Computed values

Compound & Space group & Case & observed & Theory & Result \\
\hline
TaMoC$_2$ & P$\bar{6}$m2, No. 187 & - & - & DFT (r2SCAN) & resistivity ρ at 300 K 37.5 uOhm cm \\
B2 ScRu & Pm$\bar{3}$m, No. 221 & - & volume 16.43 Å³/atom (diffraction) & DFT (LDA) & volume per atom 15.5 Å^3/atom \\
ZrSn$_3$Se$_8$ & P$\bar{3}$m1, No. 164 & 2D sheet, 1 layer & - & PET-MAD-S 1.6+D3(BJ) (machine-learned potential) & energy of cleavage 0.31 J/m^2 \\
PbCdF$_6$ & R$\bar{3}$, No. 148 & - & - & hybrid DFT (HSE06) & computed lowest direct bandgap 3.86 eV \\